{"formula": "rock-salt CsF", "experiment": "bulk modulus 23.5 GPa (rock-salt)", "xc": "r²SCAN+rVV10", "bulk modulus [GPa]": 29}
{"formula": "orthorhombic CrTmGe", "sg": "Imma", "xc": "r2SCAN", "formation energy [eV/atom]": -0.58}
{"formula": "LaAg2", "sg": "Imma", "xc": "r2SCAN", "nearest neighbours (Ag–Ag) [Å]": 2.78, "nearest neighbours (La–Ag) [Å]": 3.29}
{"formula": "hexagonal MoP", "case": "biaxial ε∥ = -2%, (11-20) plane", "xc": "r2SCAN", "lowest optical phonon at the zone centre (negative if imaginary) [cm⁻¹]": 417.0, "electron-phonon coupling constant λ": 0.276, "electrons' mean free path at 300 K [nm]": 10.94}
{"formula": "tetragonal SrSO4", "sg": "I41/a", "experiment": "SrSO4 (celestite, Pnma): shear modulus 21.4 GPa (isotropic polycrystal average), Poisson's ratio 0.38 (isotropic polycrystal average), bulk modulus 81.9 GPa (isotropic polycrystal average); SrSO4 (phase not stated): density 3.96 g/cm³ (orthorhombic)", "xc": "r2SCAN", "shear modulus [GPa]": 30.7, "Young's modulus [GPa]": 81.8, "Poisson ratio": 0.33, "density [g/cm³]": 3.98, "hydrostatic bulk modulus [GPa]": 81.0, "universal anisotropy index": 1.6}
{"formula": "CaGe2O5", "sg": "P-1", "case": "at 3 GPa", "experiment": "CaGe2O5 (P-1) at ambient pressure: volume 11.35 Å³/atom (diffraction)", "xc": "PET-OMat-S+D3(BJ) (machine-learned potential)", "volume [Å³/atom]": 11.3}
{"formula": "orthorhombic Al2NiNb", "sg": "Pmmn", "xc": "PBEsol", "formation energy [eV/atom]": -0.37}
{"formula": "orthorhombic Hg2TlCsSe4", "sg": "I222", "xc": "r²SCAN+rVV10 shifted to the HSE06 gap", "computed onset above band gap [eV]": 0.22, "onset of direct absorption at 10 per μm [eV]": 2.79, "direct absorption at 589 nm [per μm]": 0.19, "efficiency of an ideal solar cell 0.5 μm thick by direct absorption [%]": 16.1}
{"formula": "triclinic NiCr2Ti3P6O24", "sg": "P1", "xc": "r²SCAN+U", "shear modulus [GPa]": 55.1, "Young's modulus [GPa]": 145, "Poisson ratio": 0.31, "density [g/cm³]": 3.30, "hydrostatic bulk modulus [GPa]": 127, "universal anisotropy index": 0.26}
{"formula": "rhombohedral TlCd3C4O12", "sg": "R32", "xc": "r2SCAN", "sizes of spin moments (with spin-orbit coupling, Tl) [μB]": 0.20}
{"formula": "orthorhombic ordered GeSe0.5Te0.5", "sg": "Pmc21", "case": "2D sheet, layer number N = 1", "xc": "MS1", "surface ionization energy [eV]": 4.36}
{"formula": "amorphous Sn60Al40 oxide", "xc": "r²SCAN+rVV10", "remark": "a learned potential made the glass; this method failed its lab check; its conductivities tend to be low", "Allen-Feldman thermal conductivity at 300 K [W/(m K)]": 0.893, "thermal diffusivity at 300 K [mm²/s]": 0.356}
{"formula": "monoclinic GaCd2AgSe2S2", "sg": "Cm", "case": "neutral selenium-site vacancy (V(Se))", "xc": "r²SCAN+rVV10", "change of the net moment by a vacancy [μB]": 0.00}
{"formula": "cubic RuMoVNb", "sg": "F-43m", "xc": "r2SCAN", "unscreened plasma energy of free electrons [eV]": 3.45, "lowest plasmon [eV]": 10.89, "plasmonic quality −ε1/ε2 at 633 nm": 0.06, "sunlight absorbed by an opaque piece [%]": 33, "daylight through a 10 nm film [%]": 12, "mean interband ε2 from 800 to 2500 nm": 75}
{"formula": "rhombohedral Tl2ZrB2O6", "sg": "R-3m", "xc": "r²SCAN+rVV10", "field gradient Vzz (B) [×10²¹ V/m²]": 2.68, "field gradient's asymmetry (B)": 0.00, "quadrupole coupling size (B) [MHz]": 2.63, "highest NQR line (B) [MHz]": 1.31, "field gradient Vzz (O) [×10²¹ V/m²]": -5.28, "field gradient's asymmetry (O)": 0.93}
{"formula": "orthorhombic Au10Ag2Ca", "sg": "Fmmm", "xc": "r2SCAN", "plasma frequency [eV]": 5.17, "rms Fermi velocity [×10⁵ m/s]": 9.24, "resistivity times mean free path [×10⁻¹⁶ Ω m²]": 18.0, "lowest plasma frequency [eV]": 4.82, "highest plasma frequency [eV]": 5.50, "resistivity times mean free path along best axis [×10⁻¹⁶ Ω m²]": 16.7}
{"formula": "NH4Sn(SO4)F", "sg": "P21/c", "xc": "r²SCAN+rVV10", "mean Bader basin volume (N) [Å³]": 15.7, "mean Bader basin volume (H) [Å³]": 2.6, "mean Bader basin volume (Sn) [Å³]": 23.9, "mean Bader basin volume (S) [Å³]": 3.5, "mean Bader basin volume (O) [Å³]": 16.0, "mean Bader basin volume (F) [Å³]": 16.0}
{"formula": "Ag2BiSbTe4", "sg": "I-4m2", "xc": "r²SCAN+rVV10", "formation energy [eV/atom]": -0.10}
{"formula": "BaZnO2", "sg": "Cmcm", "xc": "r2SCAN", "formation energy [eV/atom]": -2.29}
{"formula": "trigonal Nb3Cl8", "sg": "P-3m1", "xc": "r²SCAN+rVV10", "mean phonon frequency (Nb) [cm-1]": 216, "mean phonon frequency (Cl) [cm-1]": 220}
{"formula": "trigonal Ca2SrSe3", "sg": "P-3m1", "case": "strontium-site vacancy (V(Sr)), at the chemical potential limit most favorable to the defect", "xc": "r²SCAN+rVV10 with HSE06 band edges", "formation energy with Fermi level in mid gap [eV]": 0.78}
{"formula": "YbRh2Si2", "sg": "I4/mmm", "xc": "r2SCAN", "colour CIELAB (L*)": 78, "colour CIELAB (a*)": -3, "colour CIELAB (b*)": 10, "colour CIELAB (C*)": 10}
{"formula": "monoclinic Zn2Rb2Se2S", "sg": "C2/m", "xc": "r²SCAN+rVV10", "electron density of states mass [m_e]": 0.25, "effective density of conduction states at 300 K [per cm³]": 3.1e+18, "distance to the next conduction band [eV]": 0.93, "hole mass [m_e]": 1.2, "hole density of states mass [m_e]": 3.6, "effective density of valence states at 300 K [per cm³]": 1.7e+20}
{"formula": "Si(111) contacted by VSi2, with segregated S", "xc": "r2SCAN", "interface energy [J/m²]": 1.68}
{"formula": "rhombohedral Co8Mn4GeSi3", "sg": "R-3m", "xc": "r2SCAN", "field gradient Vzz (Ge) [×10²¹ V/m²]": 0.98, "field gradient's asymmetry (Ge)": 0.00, "quadrupole coupling size (Ge) [MHz]": 4.67, "highest NQR line (Ge) [MHz]": 0.778}
{"formula": "cubic Sc4Mn3LaO12", "sg": "Im-3", "xc": "r²SCAN+U", "nearest neighbours (Mn–O) [Å]": 1.92, "nearest neighbours (Sc–O) [Å]": 2.09, "nearest neighbours (La–O) [Å]": 2.73}
{"formula": "TlSc3(BO3)4", "sg": "R32", "xc": "r²SCAN shifted to the HSE06 gap", "onset of direct absorption at 1 per μm [eV]": 3.13, "computed onset above band gap [eV]": 0.31, "onset of direct absorption at 10 per μm [eV]": 3.84, "direct absorption at 589 nm [per μm]": 0.00, "efficiency of an ideal solar cell 0.5 μm thick by direct absorption [%]": 3.7}
{"formula": "LaAcAl2O6", "sg": "Fm-3m", "case": "temperature: 300", "xc": "r2SCAN", "lattice thermal conductivity in its best direction at 300 K by the Boltzmann equation in r2SCAN [W/(m K)]": 8.87, "mean lattice thermal conductivity with one isotope of each element at 300 K by the Boltzmann equation in r2SCAN [W/(m K)]": 8.87, "share of the heat-carrying phonons' scattering that is by four-phonon collisions at 300 K by the Boltzmann equation in r2SCAN [%]": 16.0, "free path beyond which half of the heat is carried at 300 K by the Boltzmann equation in r2SCAN [nm]": 4.4, "lattice thermal conductivity along a at 300 K by the Boltzmann equation in r2SCAN [W/(m K)]": 8.87, "lattice thermal conductivity along b at 300 K by the Boltzmann equation in r2SCAN [W/(m K)]": 8.87}
{"formula": "rhombohedral Re6Sr2S11", "sg": "R-3c", "case": "temp. 600 K", "xc": "r2SCAN", "lattice thermal conductivity (a) [W/(m K)]": 0.79, "lattice thermal conductivity (b) [W/(m K)]": 0.79, "lattice thermal conductivity (c) [W/(m K)]": 1.3}
{"formula": "interface of SiGe (18.75% Ge) with Si on Si0.875Ge0.125(001)", "xc": "HSE06 with spin–orbit coupling", "electron barrier from the first layer into the second [eV]": -0.134, "hole barrier from the first layer into the second [eV]": 0.140, "computed first layer's gap [eV]": 1.041, "computed second layer's gap [eV]": 1.047}
{"formula": "tetragonal Rh8Ru", "sg": "I4/mmm", "xc": "r2SCAN", "density [g/cm³]": 12.45, "energy above competing phases [meV/atom]": -1, "cohesive energy [eV/atom]": 5.52, "states at Fermi level [per eV per atom]": 1.03}
{"formula": "cubic Sn3Sb4", "sg": "P-43m", "xc": "r²SCAN+rVV10", "shear modulus [GPa]": 18.2, "Young's modulus [GPa]": 46.5, "Poisson ratio": 0.28, "density [g/cm³]": 5.84, "hydrostatic bulk modulus [GPa]": 34.6, "universal anisotropy index": 0.33}